Experimental results

Fe3AgH6S2O14 (R-3m, hexagonal axes, Z = 3, 183 K, diffraction) by measurement -> unit cell volume 767.6 Å³, or 9.84 Å³ per atom
Bi (hex, R-3m, hexagonal axes, 6 atoms per cell) by measurement -> unit cell volume 212.3 Å³, or 35.38 Å³ per atom
KCoAsO4 (R-3, hexagonal axes, 42 atoms per cell, 295 K, powder XRD) by measurement -> unit cell volume 632.7 Å³, or 15.06 Å³ per atom
Yb2Ti2O7 (cubic pyrochlore, Fd-3m, 88 atoms per cell, 300 K, powder X-ray diffraction) by measurement -> unit cell volume 1009 Å³, or 11.47 Å³ per atom
PoHg (fcc, Fm-3m, 8 atoms per cell) by measurement -> unit cell volume 244.1 Å³, or 30.52 Å³ per atom
SbCu3 (D0_3 (BiF3 type), Fm-3m, Z = 4) by measurement -> unit cell volume 217.1 Å³, or 13.57 Å³ per atom
FeS2 (pyrite, Pa-3, Z = 4, X-ray diffraction) by measurement -> unit cell volume 159.9 Å³, or 13.33 Å³ per atom
KI (Fm-3m, Z = 4) by measurement -> unit cell volume 351.9 Å³, or 43.99 Å³ per atom
CdSe (hexagonal, P63mc, 4 atoms per cell) by measurement -> unit cell volume 112.2 Å³, or 28.05 Å³ per atom
Mg5Hg3 (D8_8, P63/mcm, 16 atoms per cell) by measurement -> unit cell volume 348.1 Å³, or 21.76 Å³ per atom
Cu2HgI4 (β, I-42m, 14 atoms per cell) by measurement -> unit cell volume 451.7 Å³, or 32.26 Å³ per atom
CuHfSi2 (AsCuSiZr type, P4/nmm, 8 atoms per cell, X-ray diffraction) by measurement -> unit cell volume 125.2 Å³, or 15.65 Å³ per atom
NbSi2 (P6222, 9 atoms per cell, single crystal, single-crystal X-ray diffraction) by measurement -> unit cell volume 132 Å³, or 14.67 Å³ per atom
CHN2 (P21/c, Z = 8, 93 K, diffraction) by measurement -> unit cell volume 332.4 Å³, or 10.39 Å³ per atom
BaMo6S8 (Chevrel phase, rhombohedral, R-3, hexagonal axes, 45 atoms per cell, 295 K, neutron powder diffraction) by measurement -> unit cell volume 881.4 Å³, or 19.59 Å³ per atom
TiAu (Pmma, Z = 2, powder, X-ray diffraction) by measurement -> unit cell volume 65.37 Å³, or 16.34 Å³ per atom
GdCr2Al20 (CeCr2Al20 type, Fd-3m, Z = 8) by measurement -> unit cell volume 2992 Å³, or 16.26 Å³ per atom
Pb3P2S8 (cubic acentric Pb3P2S8, P213, 52 atoms per cell, 300 K, X-ray diffraction) by measurement -> unit cell volume 1304 Å³, or 25.08 Å³ per atom
Cs4Au6S5 (P31m, 15 atoms per cell, diffraction) by measurement -> unit cell volume 480.7 Å³, or 32.04 Å³ per atom
CsZr6MnI14 (Cmce, 88 atoms per cell, diffraction) by measurement -> unit cell volume 3046 Å³, or 34.61 Å³ per atom
Ce9Sb5O5 (P4/n, Z = 2, diffraction) by measurement -> unit cell volume 978.4 Å³, or 25.75 Å³ per atom
EuS (rock salt (NaCl type), Fm-3m, Z = 4, ceramic, powder X-ray diffraction) by measurement -> unit cell volume 212.7 Å³, or 26.58 Å³ per atom
NiAl2O4 (H1_1 (spinel type), Fd-3m, 56 atoms per cell, diffraction) by measurement -> unit cell volume 523.8 Å³, or 9.35 Å³ per atom
SnAs (NaCl type, Fm-3m, Z = 4) by measurement -> unit cell volume 187.8 Å³, or 23.48 Å³ per atom
La5B2N6 (C2/m, 26 atoms per cell, diffraction) by measurement -> unit cell volume 405.7 Å³, or 15.60 Å³ per atom
Sr2Fe2S2OF2 (I4/mmm, 18 atoms per cell, 293 K, diffraction) by measurement -> unit cell volume 293.8 Å³, or 16.32 Å³ per atom
SiO2 (P41212, 12 atoms per cell, 10 K, diffraction) by measurement -> unit cell volume 169.3 Å³, or 14.11 Å³ per atom
UCo2 (cubic Laves phase (MgCu2 type), Fd-3m, Z = 8) by measurement -> unit cell volume 343.7 Å³, or 14.32 Å³ per atom
CsNa3P4H8O16 (Imm2, 64 atoms per cell, diffraction) by measurement -> unit cell volume 792.8 Å³, or 12.39 Å³ per atom
YbCuAs2 (ZrCuSi2 type, P4/nmm, Z = 2, 20 K, neutron powder diffraction) by measurement -> unit cell volume 143.6 Å³, or 17.95 Å³ per atom
TiCr2 (MgZn2 type, P63/mmc, 12 atoms per cell, high-temperature modification) by measurement -> unit cell volume 167.4 Å³, or 13.95 Å³ per atom
LiTiSe2 (P-3m1, 4 atoms per cell) by measurement -> unit cell volume 74.52 Å³, or 18.63 Å³ per atom